Calculated properties

* NaCeSn2Cl8 [P-1]: r²SCAN+U shifted to the HSE06 gap refractive index extrapolated to infinite wavelength 1.78, optical permittivity ε_opt 3.15, n at 589 nm 1.81, long-wavelength Δn 0.045, birefringence at a wavelength of 589 nm 0.050, Abbe number Vd 34
* Tl2MnZr2Te6 [C2/m]: HSE calculated minimum direct energy gap 0.71 eV
* LuWO4 [P2/c], at 15 GPa: GGA-PBEsol lowest zone-center optical phonon frequency (negative if imaginary) 105.6 cm-1
* Bi3Ga5O12 [Ia-3d], interstitial Ga, in the growth that favours it most: r²SCAN with HSE06 band edges (remark: further charges may be stable) E_f(q = +3, EF = E_VBM) -2.51 eV, E_f(q = +1, EF = E_VBM) 3.32 eV
* ordered Zn₀.₂₅Hg₀.₇₅S [R3m, No. 160]: GGA-PBEsol enthalpy of formation -0.3 eV per atom
* BaNbSbO₆ [P-31c, No. 163], Cr dopant on a Nb site: r²SCAN with HSE06 band edges number of unpaired electrons (q = +1) 0.00, number of unpaired electrons (q = 0) 1, number of unpaired electrons (q = -1) 2
* CsCl-type CsBr [Pm-3m]: GLLB-SC band gap calculated with the GLLB-SC functional 8.18 eV [measured: band gap = 7.3 eV]
* barium metaniobate [C2/m, No. 12], -2.4% axial strain in the [001] direction: GW (G0W0 from r²SCAN) calculated bandgap energy 5.4 eV [measured: unstrained BaNb2O6 (C2221): band gap = 3.84 eV (powder, diffuse reflectance)]
* BaCo₄Pt₂ [P-3, No. 147]: r²SCAN theoretical density 10.32 g/cc, energy relative to the most stable decomposition products 97 meV/atom, cohesion energy 4.89 eV per atom, D(EF) 0.53 per eV per atom
* hexagonal manganese monotelluride: r²SCAN energy above the hull (EAH) 48 meV/atom, cohesion energy 3.31 eV per atom, theoretical density 6.19 g/cc, formation enthalpy with spin-orbit coupling -0.548 eV per atom [measured: cohesive energy = 585 kJ/mol, or 3.03 eV per atom (heats of formation), density = 6.14 g/cm³ (α, NiAs type, from older lattice constants, X-ray lattice constants), formation enthalpy = -26.6 kcal/mol, or -0.577 eV/atom (298 K, calorimetry)]
* Sc₂InN [Cmcm, No. 63]: r²SCAN atomic volume 17 A^3/atom
* yttrium hypocarbide electride, (10-11) slab, 12.2 Å thick film: r²SCAN density of states N(E) averaged over approximately EF ± 0.2 eV 0.831 states/eV per atom
* La₃Ru₂Pb₃ [C2/m, No. 12]: GGA-PBEsol lowest zone-center optical phonon frequency (negative if imaginary) 44.65 cm-1
* Mg₂PbCl₆ [P-31m, No. 162]: GGA-PBEsol enthalpy of formation -1.7 eV per atom
* Cs₂SrPuCl₆ [Pmmn, No. 59]: r²SCAN+U shortest Pu–Cl bond length 2.83 Å, shortest Sr–Cl bond length 2.83 Å, shortest Cs–Cl bond length 3.74 Å
* CrMnAs [F-43m, No. 216]: r²SCAN Im ε_inter at ħω = 3 eV 14, Im ε_inter at ħω = 5 eV 11
* RbBiCr₄O₁₄ [P2₁/c, No. 14], antisite Bi on the Rb sublattice, in equilibrium with the host's decomposition products: r²SCAN with HSE06 band edges (remark: further charges may be stable) ΔHf (EF = E_VBM + Eg/2) 0.41 eV
* ordered In₀.₇₅Al₀.₂₅As [P3m1, No. 156], (0001) in-plane biaxial strain of +1.5%, no out-of-plane cell relaxation: GGA-PBEsol lowest zone-center optical phonon frequency (negative if imaginary) 36.35 cm-1
* Mg₃NF₃ [Pm-3m, No. 221]: AFQMC on cohesion (against r²SCAN) cohesive energy correction ΔE_coh from AFQMC -0.04 eV per atom
* IrTe₃ [P2₁/c, No. 14]: r²SCAN+rVV10 calculated minimum direct energy gap 0.50 eV, calculated SOC-corrected band gap 0.37 eV
* WMoCrC₃ [P-6, No. 174]: HISS (remark: without LO-TO splitting) highest optical phonon frequency at Γ 724 cm-1
* Hf₃ZrTa₂Nb₂Ge₄ [C2, No. 5]: SevenNet-l3i5 (machine-learned potential) vt (polycrystal) 2.146 km/s, θD from elastic constants 271.5 K
* BiCuZrS₄ [Imma, No. 74]: r²SCAN + SOC (remark: The undoped crystal's own electrons and holes change the coefficient by 10 μV/K or more up to 10¹⁹ per cm³ at 600 K and up to 10²⁰ at 900 K, and the second set's often at heavier doping and lower temperature too. Those values, of which some even have their sign reversed, hang on the gap, and on giving electrons and holes the same relaxation time. r2SCAN usually makes a gap too narrow. HSE06 gives these bands a gap of 0.87 eV) Seebeck tensor component Saa at 300 K without doping -288 μV K⁻¹, Seebeck tensor component Saa at 600 K without doping -224 μV K⁻¹, Seebeck tensor component Saa at 900 K without doping -236 μV K⁻¹, undoped b-axis Seebeck coefficient at 300 K -329 μV K⁻¹, undoped b-axis Seebeck coefficient at 600 K -203 μV K⁻¹, undoped b-axis Seebeck coefficient at 900 K -185 μV K⁻¹
* barium hexafluorostannate [Fm-3m, No. 225], +0.8% biaxial strain parallel to (001): r²SCAN lowest zone-center optical phonon frequency (negative if imaginary) 24.64 cm-1, mean clamped-ion dielectric constant 1.782, zero-frequency electronic refractive index (directional average) 1.335, Δn (ne − no) 0.002
* CsBaF₃ [C2/c, No. 15]: r²SCAN enthalpy of formation -3.6 eV per atom
* InNbO4 [P2/c], Cl on O's site, site 4g at 0.24 0.12 0.6: r²SCAN with HSE06 band edges number of unpaired electrons (q = +1) 0.00, number of unpaired electrons (q = 0) 1, number of unpaired electrons (q = -1) 0.00
* Zr₄C₂As [Cmcm, No. 63]: r²SCAN C11 329 GPa, C12 101 GPa, C13 96.9 GPa, C22 265 GPa, C23 134 GPa, C33 279 GPa
* magnesium orthotellurate [R-3, No. 148]: r²SCAN electron polaron coupling constant α 1.83, electron polaron stabilization energy 148 meV, electron effective mass including polaronic renormalisation 0.63 m₀, ⟨ħω_LO⟩ 79 meV
* saltonseaite (K₃NaMnCl₆) [R-3c, No. 167]: r²SCAN+U+rVV10 one-dimensional r.m.s. amplitude of vibration of potassium atoms at 0 K 0.065 Å, one-dimensional r.m.s. amplitude of vibration of sodium atoms at 0 K 0.075 Å, one-dimensional r.m.s. amplitude of vibration of manganese atoms at 0 K 0.051 Å, one-dimensional r.m.s. amplitude of vibration of chlorine atoms at 0 K 0.063 Å
* sodium hydrazinidoborane [P2₁/c, No. 14], p-type transport: HSE06 + SOC (remark: The holes are so heavy that they may hop rather than move in bands, which the calculation assumes) Seebeck coefficient α for a doping density of 1e+18/cm³ at 900 K 815 μV K⁻¹, Seebeck coefficient α for a doping density of 1e+19/cm³ at 900 K 616 μV K⁻¹, Seebeck coefficient α for a doping density of 1e+20/cm³ at 900 K 418 μV K⁻¹, Seebeck coefficient α for a doping density of 1e+21/cm³ at 900 K 214 μV K⁻¹
* AlTlSb2 [I-42d]: GGA-PBEsol bulk modulus B0 44 GPa
* MgCrSnCl6 [Cc]: r²SCAN+U+rVV10 atomic volume 25 A^3/atom